Simulation summary

## thallium lanthanum cerium selenide Tl3La2CeSe6 [C2/m]
r²SCAN+rVV10 results
volume: 31 Å³ per atom

## La4Au2O9 [P-421c]
DFT (r2SCAN) results
volume: 16 Å³ per atom
observed: La4Au2O9 (Pbcn): volume 15.46 Å³/atom (diffraction)

## intermetallic La2ScIn [I4/mmm]
DFT (r2SCAN) results
volume: 30 Å³ per atom

## zirconium bromide ZrBr [R-3m]
r²SCAN+rVV10 results
volume: 25 Å³ per atom
observed: volume 24.86 Å³/atom (diffraction)

## wurtzite GaP [P63mc]
DFT (LDA) results
volume: 20 Å³ per atom
observed: GaP (F-43m): volume 20.24 Å³/atom (diffraction)

## TlAgZrSeS2 [P21/m]
DFT (r2SCAN) results
volume: 24 Å³ per atom

## BaLaMnF7 [P21/c]
hybrid DFT (HSE06) results
volume: 15 Å³ per atom

## C7H12ClNO3S [P-1]
r²SCAN+rVV10 results
volume: 10 Å³ per atom

## ZnAlAsO [Pca21]
DFT-PBEsol results
volume: 16 Å³ per atom

## Cs3Ta(O2)4 [I-42m]
DFT (r2SCAN) results
volume: 19 Å³ per atom

## La2GeCl2 [R-3m]
r²SCAN+D3(BJ) results
volume: 31 Å³ per atom

## Li3PSSe3 [Cm]
DFT-PBEsol results
volume: 22 Å³ per atom